[r2SCAN] LiNbO3-type nickel titanium oxide: maximum local moment m_max = 1.59 Bohr magnetons, magnetisation μ0M = 0.00 T, energy gain of the FM state over the most stable alternative spin configuration = -14 meV per magnetic atom; vs experimental value: NiTiO3 (trigonal, R-3): ordered moment 2.2 μB (for Ni, 4.2 K); NiTiO3 (R-3): saturation moment per atom 0.446 μB (in a saturating field, 1.5 K, pulsed-field magnetisation)
[r2SCAN+U+rVV10] Nb2VO7 [P21/c] (remark: the magnetic order is undecided): maximum local moment m_max = 0.84 Bohr magnetons, magnetisation μ0M = 0.10 T, energy gain of the FM state over the most stable alternative spin configuration = 0.0 meV per magnetic atom
[r2SCAN] Pt3AlO2 [P-3m1] (remark: the magnetic order is undecided): maximum local moment m_max = 0.28 Bohr magnetons, magnetisation μ0M = 0.07 T, absolute spin polarisation at the Fermi level = 21 %, energy gain of the FM state over the most stable alternative spin configuration = 0.0 meV per magnetic atom
[r2SCAN] B20 iron monosilicide (remark: the magnetic order is undecided): maximum local moment m_max = 1.50 Bohr magnetons, magnetisation μ0M = 0.00 T, absolute spin polarisation at the Fermi level = 0.00 %, energy gain of the FM state over the most stable alternative spin configuration = -2 meV per magnetic atom; vs experimental value: FeSi (phase not stated): saturation moment per atom 0.1 μB (5 K, disordered alloy, per Fe atom, magnetisation measurements)
[r2SCAN] CsLiFeCrV2O9 [P21/m] (remark: the magnetic order is undecided): maximum local moment m_max = 3.57 Bohr magnetons, magnetisation μ0M = 0.10 T, energy gain of the FM state over the most stable alternative spin configuration = -86 meV per magnetic atom
[r2SCAN] Na2NiF4 [Pbam] (remark: the magnetic order is undecided): maximum local moment m_max = 1.71 Bohr magnetons, magnetisation μ0M = 0.00 T, energy gain of the FM state over the most stable alternative spin configuration = 0.0 meV per magnetic atom
[r2SCAN] In4WO5 [P21/c] (remark: the magnetic order is undecided): maximum local moment m_max = 0.20 Bohr magnetons, magnetisation μ0M = 0.02 T, absolute spin polarisation at the Fermi level = 29 %, energy gain of the FM state over the most stable alternative spin configuration = 0.0 meV per magnetic atom
[r2SCAN] TaNiAl [Cmcm] (remark: the magnetic order is undecided): maximum local moment m_max = 0.29 Bohr magnetons, magnetisation μ0M = 0.00 T, absolute spin polarisation at the Fermi level = 0.00 %, energy gain of the FM state over the most stable alternative spin configuration = -3 meV per magnetic atom
[r2SCAN] Sc2Mn3Al [C2]: maximum local moment m_max = 3.62 Bohr magnetons, magnetisation μ0M = 0.00 T, absolute spin polarisation at the Fermi level = 0.00 %, energy gain of the FM state over the most stable alternative spin configuration = -103 meV per magnetic atom
[r2SCAN] Sr5V6O18 [Cmmm]: maximum local moment m_max = 0.63 Bohr magnetons, magnetisation μ0M = 0.00 T, absolute spin polarisation at the Fermi level = 0.00 %, energy gain of the FM state over the most stable alternative spin configuration = -9 meV per magnetic atom
[r2SCAN+rVV10] Zn2InCrS5 [P3m1] (remark: the magnetic order is undecided): maximum local moment m_max = 2.89 Bohr magnetons, magnetisation μ0M = 0.19 T, energy gain of the FM state over the most stable alternative spin configuration = 0.0 meV per magnetic atom
[r2SCAN] BaV4C4 [P-42m]: maximum local moment m_max = 0.32 Bohr magnetons, magnetisation μ0M = 0.00 T, absolute spin polarisation at the Fermi level = 0.00 %, energy gain of the FM state over the most stable alternative spin configuration = -7.3 meV per magnetic atom